Computed values

Calculations on Pa2CTe2 [C2/m] with HSE06 hybrid DFT yield a calculated energy gap of 0.00 eV.
In experiments on K7NbAs4 (Pmn21), the band gap is 1.8 eV. With HSE06 hybrid DFT, we obtain for K₇NbAs₄ [Pmn2₁] a calculated energy gap of 1.91 eV.
Calculations on MgZn₃Se₃Te [P3m1] with HSE06 hybrid DFT yield a calculated energy gap of 1.52 eV.
Calculations on PtNiAg₂Al₆ [Amm2] with DFT (PBEsol) yield a calculated energy gap of 0.00 eV.
With HSE06 hybrid DFT, we obtain for Fr₂LaInBr₆ [Fm3̄m] a calculated energy gap of 3.31 eV.
Calculations on Sr₂GaTaO₆ (strontium gallium tantalate) [C2/m] with DD-r²SCANH+SOC yield a calculated energy gap of 6.68 eV.
With DFT-LDA, we obtain for YRhP [I4₁md] a calculated energy gap of 0.00 eV.
With HSE06 hybrid DFT, we obtain for Sr₃Ca₅Co₄Fe₄O₂₄ [P1] a calculated energy gap of 0.00 eV.
With HSE06 hybrid DFT, we obtain for Li₄MnFe₃O₈ [C2/m] a calculated energy gap of 2.22 eV.
Measurements on unstrained Ga2O3 (C2/m) find a band gap of 4.8 eV (approximate). With B3PW91, we obtain for monoclinic gallia (+1% biaxial strain in the (001) plane) a calculated energy gap of 4.27 eV.
Calculations on BiTa2O6F [Imma] with HSE06 hybrid DFT yield a calculated energy gap of 3.78 eV.
With r2SCAN meta-GGA, we obtain for V₆WMo₃ [P2₁/m] a calculated energy gap of 0.00 eV.
Calculations on CuSi₃ [Cmmm] with r2SCAN meta-GGA yield a calculated energy gap of 0.00 eV.
Calculations on LuAlTa₂O₈ [P2/m] with SCAN yield a calculated energy gap of 2.79 eV.
Calculations on Na₃GdI₆ [C2] with HSE06 hybrid DFT yield a calculated energy gap of 4.00 eV.
With HLE17, we obtain for La₂FeAlO₆ [I4/m] (+3% biaxial strain in the (001) plane, other dimensions held) (remark: not the ground state) a calculated energy gap of 1.42 eV.
Calculations on SnF₃ [C2/m] with DFT-LDA yield a calculated energy gap of 0.24 eV.
With HSE06 hybrid DFT, we obtain for KSr₂F₆ [Immm] a calculated energy gap of 2.81 eV.
Calculations on KAlSeTe [I2₁2₁2₁] (on the lattice of AgAlSeTe) with PBEsol+D3 yield a calculated energy gap of 2.20 eV.
Calculations on AgIn₂AsS₂ [I4̄m2] with HSE06 hybrid DFT yield a calculated energy gap of 0.80 eV.
With HSE06 hybrid DFT, we obtain for AlRhO₃ [P6₃/mmc] a calculated energy gap of 3.76 eV.
With HSE06 hybrid DFT, we obtain for Li₂ZrN₂ (lithium zirconium nitride) [P3̄m1] a calculated energy gap of 2.82 eV.
Calculations on Pt₂In [P6₃/mmc] (at 15 GPa) with sX-LDA yield a calculated energy gap of 0.00 eV.
When GeO2 (rutile, P42/mnm) is measured, the band gap is 4.6 eV. Calculations on GeO₂ (germanium oxide) [I4̄m2] with HSE06 hybrid DFT yield a calculated energy gap of 5.77 eV.
Calculations on Na₃NiSc₂O₆ [C2/m] with HSE06 hybrid DFT yield a calculated energy gap of 2.14 eV.
Calculations on ScFeGeH [P4/nmm] with HSE06 hybrid DFT yield a calculated energy gap of 0.00 eV.
Calculations on C₃₆N₂S₅ [C2] with HSE06 hybrid DFT yield a calculated energy gap of 0.32 eV.
With r²SCAN+rVV10, we obtain for C₁₀H₁₀O₄ [P1̄] a calculated energy gap of 3.71 eV.
With r2SCAN meta-GGA, we obtain for ZrFeSi₂ [Pbam] a calculated energy gap of 0.00 eV.
Calculations on HfCl₄ (hafnium(IV) chloride) [P2/c] with HSE06 hybrid DFT yield a calculated energy gap of 5.19 eV.
Calculations on LaCo₄B [P6/mmm] with r2SCAN meta-GGA yield a calculated energy gap of 0.00 eV.
Calculations on NaHgSbO₄ [I4̄] with GAM yield a calculated energy gap of 1.39 eV.